DFT results

r2SCAN meta-GGA gives Ti4Mn (I4/m) an unscreened plasma frequency of 3.21 eV, a vF,rms of 2.42 ×10⁵ m/s, a figure of merit ρ0λ of 12.3 ×10⁻¹⁶ Ω m², a lowest Drude plasma frequency of 2.73 eV, an ωp,max of 3.99 eV and an electrical resistivity times electron mean free path (ρ·λ) for transport along the best axis of 7.95 ×10⁻¹⁶ Ω m². r2SCAN meta-GGA gives Ta₃In₂C₂ (P6₃/mmc, no. 194) a B0 of 173 GPa. r2SCAN with spin–orbit coupling predicts that n-type carriers in BaZn(CO₃)F₂ (P6₃/m, no. 176) has a peak relaxation-time-normalized power factor at 300 K of 3.0 ×10¹⁰ W/(m K² s), a peak relaxation-time-normalized power factor at 600 K of 9.0 ×10¹⁰ W/(m K² s) and a peak relaxation-time-normalized power factor at 900 K of 17 ×10¹⁰ W/(m K² s). r2SCAN+rVV10 gives MgHg₃Se₄ (I4̄2m, no. 121) a mean vibrational frequency of 124 1/cm, a Debye temperature θD from the average phonon frequency of 237 K, a largest phonon DOS gap of 95 1/cm, a zero-point vibrational energy of 23.0 meV atom⁻¹ and a constant-volume specific heat (Cv, 298 K) of 0.203 kJ/(kg K). r2SCAN meta-GGA predicts that La₄N₂Se₂S (C2/m, no. 12) has an electronic dielectric constant of 6.80, an ionic part of the relative permittivity of 15.3, a RI of 2.61, a refractive index anisotropy (Δn) of 0.142, a normal-incidence reflectivity from ε∞ of 0.199 and an optical polarizability of 34.9 Å³ per formula unit. r2SCAN+rVV10 predicts that a-SiN:H (34 at.% Si, 28 at.% N and 38 at.% H, mass density 1.779 g cm⁻³) (remark: a learned potential made the glass; this method failed its lab check; its conductivities tend to be low) has a kAF (T = 100 K) of 0.232 W/(m·K), a kAF (T = 150 K) of 0.324 W/(m·K), a kAF (T = 200 K) of 0.393 W/(m·K), a kAF (T = 250 K) of 0.448 W/(m·K), a kAF (T = 400 K) of 0.554 W/(m·K) and a kAF (T = 500 K) of 0.595 W/(m·K). revPBE+D3 predicts that HgCdSBr (Cmmm, no. 65) has an atomic volume of 26.4 Å³/atom. r2SCAN+U predicts that BaNiTeO₆ (P312, no. 149) has an ε(0) of 10.5. HSE06 with spin–orbit coupling predicts that n-type carriers in wurtzite GaAs (P6₃mc, no. 186) has a peak relaxation-time-normalized power factor at 300 K of 18 ×10¹⁰ W/(m K² s), a peak relaxation-time-normalized power factor at 600 K of 64 ×10¹⁰ W/(m K² s) and a peak relaxation-time-normalized power factor at 900 K of 130 ×10¹⁰ W/(m K² s). In the lab, NiTiO3 (R-3) shows a volume of 10.08 Å³/atom (diffraction). PBE+U predicts that ilmenite NiTiO3 (R-3) has an atomic volume of 10.5 Å³/atom. r2SCAN+U predicts that MnGa₂WO₈ (Cmmm, no. 65) has a W rms displacement from equilibrium along a, ⟨u_a²⟩^(1/2), at 298 K of 0.048 Å, a r.m.s. amplitude of vibration of tungsten parallel to the b axis at 298 K of 0.077 Å, an rms displacement of W along c at 298 K of 0.055 Å, an O rms displacement from equilibrium along a, ⟨u_a²⟩^(1/2), at 298 K of 0.068 Å, a r.m.s. amplitude of vibration of oxygen parallel to the b axis at 298 K of 0.078 Å and an rms displacement of O along c at 298 K of 0.062 Å. derived from AMSET without the carriers' screening of phonons (r2SCAN's bands fitted to HSE06's, with spin-orbit coupling), and from the phonons' Boltzmann equation (r2SCAN+rVV10) predicts that Sr4SbI5 (C2/m) has a ZT_max (p-type, T = 600 K, κph scaled from 300 K) of 0.225. r2SCAN shifted to the HSE06 gap gives Na2BaPbO4 (I-42m) a direct absorption onset at α = 1 μm⁻¹ of 3.11 eV, a calculated E_onset − Eg of 0.02 eV, a direct absorption onset at α = 10 μm⁻¹ of 3.47 eV, an absorption coefficient at 589 nm from direct transitions of 0.00 per μm and a maximum theoretical PV efficiency for a 0.5-micrometer-thick absorber (direct absorption only) of 3.4 %. r2SCAN meta-GGA predicts that La₄O₄Se₂S (Amm2, no. 38) (remark: signs depend on the cell's orientation) has a lattice contribution to the linear electro-optic coefficient r13 of 7.34 pm/V, a lattice contribution to the linear electro-optic coefficient r51 of 5.86 pm/V, a lattice contribution to the linear electro-optic coefficient r33 of 0.85 pm/V, a lattice contribution to the linear electro-optic coefficient r42 of -0.28 pm/V and a lattice contribution to the linear electro-optic coefficient r23 of -0.14 pm/V. AM05 predicts that Cu₂CdPbTe₄ (I4̄2m, no. 121) has a formation energy per atom of -0.03 eV/atom. r2SCAN+rVV10 with HSE06 band edges predicts that La vacancy in La2MgZnTe5 (Cmc21) (site 4a at 0 0.11 0, in the growth that favours it most) (remark: further charges may be stable) has a defect formation energy at mid-gap of 1.59 eV. r2SCAN meta-GGA predicts that the (0001) surface of CaCd2P2 (P-3m1) (ending in Cd over P, from the bulk band edges) has a surface IP of 4.13 eV. r2SCAN+U+rVV10 gives Co₂MnO₆ (Cmce, no. 64) a mean local plus induced spin moment per Co atom of 1 μB and a mean local plus induced spin moment per Mn atom of 3 μB. r2SCAN meta-GGA predicts that CaIrPdSi₂ (I4̄m2, no. 119) has an imaginary dielectric function ε2 (interband only) at 3 eV of 8.0 and an imaginary dielectric function ε2 (interband only) at 5 eV of 6.1. r2SCAN meta-GGA predicts that Mg₂Ti₃O₈ (C2/m, no. 12) has an EFG tensor eigenvalue Vzz for Mg of 0.49 ×10²¹ V/m², an electric field gradient asymmetry η at the magnesium nucleus of 0.76, an absolute value of eQV_zz/h at the magnesium nucleus of 2.34 MHz and a highest NQR transition frequency for Mg of 0.645 MHz. SevenNet-l3i5 (machine-learned potential) predicts that HfCuCd (P4/nmm, no. 129) has an atomic volume of 19.0 Å³/atom. r2SCAN meta-GGA gives Sr₃Ca₁₂La (P4/mmm, no. 123) a formation energy per atom of 0.02 eV/atom. PET-MAD-S 1.6 (machine-learned potential) gives ZrTa₂MoB₄ (Pmm2, no. 25) a lowest optical-branch frequency at the BZ center (negative for an imaginary mode) of 109.0 1/cm. r2SCAN meta-GGA predicts that MnNi₆Al (P4/mmm, no. 123) has a DOS at the Fermi level of 0.49 per eV per atom.